First-principles data

Within PBEsol+DMFT at 600 K with a fixed double counting, CoSn₈ (space group P6̄2m) is found to have a relative DMFT spectral weight of the magnetic ions at the poorer gap edge (taken as 0 for no gap or a gap set by a wide band) of 0.00 % and an electronic heat capacity coefficient by DMFT of 13.5 mJ/(mol K²).
Ta₇Rh₆ (space group R3̄m) was studied in PBEsol+DMFT, where its electronic specific heat coefficient equals 27.78 mJ/(mol K²).
Within DFT-r2SCAN, Ag₅Al₆ (space group C2/m) is found to have an energy above the ground-state hull of 28 meV/atom, a cohesive energy per atom of 3.27 eV per atom, a total DOS at the Fermi energy of 0.29 per eV per atom, a γ_band of 7.5 mJ/(mol K²) and a crystallographic density Dx of 6.44 g cm⁻³.
Within r2SCAN, harmonic, MgZn₂N₂ (space group P3̄m1) is found to have an upper edge divided by lower edge of the lowest-frequency gap in the r2SCAN phonon spectrum (set to 1 without a gap) of 1, a DFT-r2SCAN zero point energy of 55.7 meV/atom and a DFT (r2SCAN) vibrational entropy at T = 298 K of 115.0 J/(mol K).
Within DFT-r2SCAN, SrAgZnGa₂ (space group I4̄m2) is found to have an energy above the ground-state hull of 22 meV/atom, a cohesive energy per atom of 2.73 eV per atom, a total DOS at the Fermi energy of 0.44 per eV per atom, a γ_band of 5.15 mJ/(mol K²) and a crystallographic density Dx of 6.32 g cm⁻³.
Au₅Ge₂Sb₂ (space group C2/m) was studied in DFT-r2SCAN, where its energy above the ground-state hull equals 101 meV/atom, its cohesive energy per atom equals 3.26 eV per atom, its total DOS at the Fermi energy equals 0.39 per eV per atom, its γ_band equals 8.37 mJ/(mol K²), its crystallographic density Dx equals 11.29 g cm⁻³ and its formation energy with SOC equals 0.066 eV per atom.
SrRhAl₉ (space group P6₃/mmc) was studied in DFT-r2SCAN, where its energy above the ground-state hull equals 4 meV/atom, its cohesive energy per atom equals 3.97 eV per atom, its total DOS at the Fermi energy equals 0.36 per eV per atom, its γ_band equals 9.3 mJ/(mol K²) and its crystallographic density Dx equals 3.54 g cm⁻³.
Within r2SCAN+U, Yb₂PdWO₆ (space group C2/m) is found to have an energy above the ground-state hull of 244 meV/atom, a total DOS at the Fermi energy of 0.98 per eV per atom, a γ_band of 23.1 mJ/(mol K²), a crystallographic density Dx of 9.35 g cm⁻³ and an electronic density of states N(EF) with SO coupling of 0.99 per eV per atom.
Within PBEsol+DMFT, PdCoO₂ delafossite is found to have an electronic specific heat coefficient of 1.272 mJ/(mol K²). As measured, PdCoO2 (R-3m) has a Sommerfeld coefficient of 1.28 mJ/(mol K²).
VMo₂C₂ (space group R3̄m) was studied in PBEsol+DMFT, where its electronic specific heat coefficient equals 7.250 mJ/(mol K²).
chalcopyrite-type ZGP (ZnGeP2) was studied in DFT-r2SCAN, where its equilibrium volume at 300 K equals 20.06 Å³ per atom, its theoretical density at a temperature of 300 K equals 4.14 g cm⁻³, its static bulk modulus equals 84 GPa, its bulk modulus of elasticity at 0 K equals 83 GPa, its bulk modulus of elasticity at 300 K equals 82 GPa and its isobaric heat capacity at 300 K equals 88.0 J/(mol K). When it is measured, the volume is 20.05 Å³/atom (diffraction), the density is 4.175 g/cm³ (chalcopyrite), the bulk modulus is 79 GPa (energy-dispersive x-ray diffraction in a diamond anvil cell) and the heat capacity is 92.8 J/(mol K) (single crystal).
Within PBEsol+DMFT, Fe₃Sn (space group P6₃/mmc) (uniaxial strain ∥ [11̄00]: -0.5%) is found to have an electronic specific heat coefficient of 142.08 mJ/(mol K²).
ScHf5Fe4 (space group P4/mmm) was studied in DFT-r2SCAN, where its energy above the ground-state hull equals 90 meV/atom, its cohesive energy per atom equals 5.52 eV per atom, its total DOS at the Fermi energy equals 0.36 per eV per atom, its γ_band equals 8.6 mJ/(mol K²), its crystallographic density Dx equals 11.27 g cm⁻³ and its formation energy with SOC equals -0.077 eV per atom.
Within DFT-r2SCAN, ScCu₄ZnAl₂ (space group R3̄m) is found to have an energy above the ground-state hull of 90 meV/atom, a cohesive energy per atom of 3.78 eV per atom, a total DOS at the Fermi energy of 0.44 per eV per atom, a γ_band of 8.32 mJ/(mol K²) and a crystallographic density Dx of 6.22 g cm⁻³.
Within r2SCAN, harmonic, at constant volume, CaSn₂O₅ (space group Pbam) is found to have a Cv (r2SCAN, harmonic, T = 298 K) of 153.6 J/(mol K).
Within DFT-r2SCAN, Mg4Pt3AuSb4 (space group P-43m) is found to have an isotropically averaged linear thermal expansion coefficient (TEC) at 300 K of 12.07 ppm/K, a Grüneisen constant γ at 300 K of 1.852, an isobaric heat capacity Cp at T = 300 K of 292.7 J/(mol K) and a 298.15 K entropy of 439.7 J/(mol K).